First-principles data

When tetragonal AgSnTe2 (I41/amd, No. 141) is calculated with DFT (PBE), the atomic volume is 28.4 A^3/atom. When inverse perovskite Nd3PbN is calculated with r2SCAN+rVV10, the atomic volume is 25.1 A^3/atom. We ran r2SCAN meta-GGA on NiAs-type SnCu (P63/mmc, No. 194) (at 2 GPa) and found that its atomic volume is 18.2 A^3/atom. As measured, SnCu (P63/mmc) at ambient pressure has a volume of 19.33 Å³/atom (diffraction). When InP (at 6 GPa) is calculated with rSCAN, the atomic volume is 23.9 A^3/atom. Experimentally, InP (F-43m) at ambient pressure has a volume of 25.03 Å³/atom (diffraction).